iron monoxide (Ama2) by r²SCAN+U => volume 11.8 Å³ per atom; vs observed: FeO (R-3m): volume 10.07 Å³/atom (8 K, diffraction)
La3Ni2Sn7 (Cmmm) by r²SCAN => interband ε2 (3 eV) 16, interband ε2 (5 eV) 8.1